{"compound": "Ga1 Rh3 Y1", "space_group": "Pm3̄m", "method": "PET-OMAD-S (machine-learned potential)", "cell volume per atom [Å3/atom]": 18.3}
{"compound": "Se2 Ta1 Tl1", "space_group": "P6̄m2", "method": "r2SCAN meta-GGA", "mass per unit volume [g/cc]": 9.00, "energy above the lowest-energy combination of other phases [meV/atom]": 17, "cohesion energy [eV atom⁻¹]": 4.53, "D(E_F) [per eV per atom]": 0.47}
{"compound": "Cu2 La1 Mg1", "space_group": "P6₃/mmc", "method": "r2SCAN meta-GGA", "mass per unit volume [g/cc]": 5.78, "energy above the lowest-energy combination of other phases [meV/atom]": 23, "cohesion energy [eV atom⁻¹]": 3.51, "D(E_F) [per eV per atom]": 0.74}
{"compound": "Y3BiO6", "space_group": "Ia-3", "method": "r2SCAN meta-GGA", "remark": "without LO-TO splitting", "highest phonon wavenumber at q = 0 (without LO–TO splitting) [1/cm]": 566}
{"compound": "MoO₃·H₂O", "space_group": "P2₁/c", "method": "r²SCAN+rVV10", "total (electronic + ionic) dielectric constant": 17.7}
{"compound": "Cu2 Na2 S4 Zr1", "space_group": "C2/m", "method": "r²SCAN+rVV10", "net magnetization [μ_B/atom]": 0.00}
{"compound": "Ge3 Ni2 Pt2 Si1", "space_group": "Pm", "method": "optB88-vdW", "DOS within ~0.4 eV of E_F [states/eV per atom]": 0.335}
{"compound": "ordered Ta₀.₅Nb₀.₅C", "space_group": "P4/mmm", "system": "superlattice period 1 + 1", "method": "DFT (PBEsol)", "Debye temperature (elastic) [K]": 640.2}
{"compound": "BiTaO₄ (bismuth orthotantalate)", "space_group": "Cmc2₁", "method": "HSE06 hybrid DFT", "calculated electronic band gap [eV]": 4.19, "observed": "BiTaO4 (P-1): band gap 2.77 eV (powder, UV-visible diffuse reflectance)"}
{"compound": "Al2 As1 Ga1 P2", "space_group": "P3m1", "system": "(101̄0) plane strained biaxially by -1.5%", "method": "DFT (PBE)", "effective mass of electrons [m_0]": 0.35}
{"compound": "Co1 F6 Tl3", "space_group": "R3̄m", "method": "r²SCAN+U", "cell volume per atom [Å3/atom]": 18.9}
{"compound": "Li4 S4 Ti1", "space_group": "Fmm2", "system": "nonmagnetic calculation", "method": "r²SCAN+rVV10", "mass per unit volume [g/cc]": 1.96, "cohesion energy [eV atom⁻¹]": 4.11}
{"compound": "Al1 B1 P2", "space_group": "P3m1", "system": "(112̄0) plane strained biaxially by +1%", "method": "DFT-LDA", "remark": "doubtful: the gap is so narrow that the bands may be inverted", "effective mass of electrons [m_0]": 0.28}
{"compound": "CsNbF₆ (cesium hexafluoroniobate(V))", "space_group": "R3̄", "method": "r2SCAN meta-GGA", "ion-clamped dielectric constant (r²SCAN)": 2.20}
{"compound": "O3-NaScO2", "space_group": "R-3m", "system": "+2% biaxial strain in the (0001) plane, other dimensions held", "method": "r2SCAN meta-GGA", "calculated electronic band gap [eV]": 4.62}
{"compound": "MgNb2O4", "space_group": "C2/m", "method": "r2SCAN meta-GGA", "mass per unit volume [g/cc]": 5.74, "energy above the lowest-energy combination of other phases [meV/atom]": 149, "cohesion energy [eV atom⁻¹]": 6.31}
{"compound": "Au1 Ge1 Sc2 Te5", "space_group": "P2/m", "method": "r²SCAN+rVV10", "remark": "without LO-TO splitting", "highest phonon wavenumber at q = 0 (without LO–TO splitting) [1/cm]": 253}
{"compound": "Tl2TiBr6", "space_group": "P21/c", "method": "r²SCAN+rVV10", "mass per unit volume [g/cc]": 5.78, "energy above the lowest-energy combination of other phases [meV/atom]": -49, "cohesion energy [eV atom⁻¹]": 3.27}
{"compound": "Au2 Bi1 Cs5", "space_group": "R3̄m", "method": "DFT (PBE)", "net magnetization [μ_B/atom]": 0.00}
{"compound": "Te2Cl", "space_group": "C2/m", "method": "r²SCAN+rVV10", "cell volume per atom [Å3/atom]": 32.5}
{"compound": "Mn3CoIr2Ge6", "space_group": "Cmmm", "method": "DFT-LDA", "remark": "doubtful: it includes the strain energy of another functional's geometry", "ΔE_mix vs. P6/mmm MnCoGe₂ and P6/mmm MnIrGe₂ [meV/atom]": -15.18}
{"compound": "Al3 Be1 Sc3 Zn2", "space_group": "C2/m", "method": "r2SCAN meta-GGA", "net magnetization [μ_B/atom]": 0.00}
{"compound": "Bi1 Cd1 Cl1 O2", "space_group": "P2₁/m", "method": "r²SCAN+D4, averaged at 300 K", "direction-averaged hole mass [m_0]": 2.96}
{"compound": "RbO3Br", "space_group": "R3m", "system": "-0.5% biaxial strain in the (0001) plane", "method": "TASK", "calculated minimum direct band gap [eV]": 4.816}
{"compound": "F14 Li2 O1 Ti2 W1", "space_group": "Cc", "method": "r²SCAN+rVV10", "enthalpy of formation [eV atom⁻¹]": -3.29}
{"compound": "Na2 Pd1 Se2", "space_group": "Immm", "method": "r²SCAN+rVV10", "net magnetization [μ_B/atom]": 0.00}
{"compound": "Bi2 Li3 Pt2", "space_group": "I4̄2d", "method": "r²SCAN+rVV10, for the best-conducting or the mean polarisation", "remark": "above a zero of ε1 at 2.52 eV that is too damped to count", "lowest plasmon energy for the electric field along the most conductive direction or averaged over directions [eV]": 13.81}
{"compound": "Ag1 Cd1 Ho1 Zn1", "space_group": "F4̄3m", "method": "r2SCAN meta-GGA", "remark": "4f moments left out", "net magnetization [μ_B/atom]": 0.00}
{"compound": "ordered Zn₂Ga₀.₅Al₀.₅", "space_group": "P6₃/mmc", "method": "DFT (PBEsol)", "cell volume per atom [Å3/atom]": 15.2}
{"compound": "KNaNiO3", "space_group": "Cmcm", "method": "r²SCAN+U", "mass per unit volume [g/cc]": 3.56, "energy above the lowest-energy combination of other phases [meV/atom]": 137}
{"compound": "AlInO3", "space_group": "R3c", "method": "DFT (PBEsol)", "total (electronic + ionic) dielectric constant": 13.4}
{"compound": "H1 Nb3", "space_group": "I4̄m2", "method": "PBEsol with the coupling to phonons", "electronic heat capacity coefficient γ_el [mJ/(mol K²)]": 12.31}